First-principles data

Crystal, Space group, Case, measured, Theory, Remark, Calculated band-gap energy [eV]
C₆H₈Ag₅N₃O₁₁S₂, C2/m, -, -, HSE06, -, 3.4
ordered GaP₀.₈As₀.₂, Imm2, -, "GaP0.8As0.2 (alloy, F-43m): band gap = 2.2 eV (300 K)", HSEsol, -, 2.0
L12 PtNi3, Pm-3m, -, -, OFR2, -, 0.0
Sb2OS2, P4/nmm, -, -, HSE06+D3, -, 0.4
SrDyAl₃O₇, Cmm2, -, -, r2SCAN, 4f levels left out, 4.9
GeSiO4, Cmmm, at 16 GPa, -, MGGAC, -, 5.3
Pb₂MgSnTe₄, R3m, -2% biaxial strain in the (11-20) plane, -, HSE06, -, 0.5
Sr₂FeO₂Cl₂, I4/mmm, -, -, PBEsol, -, 0.0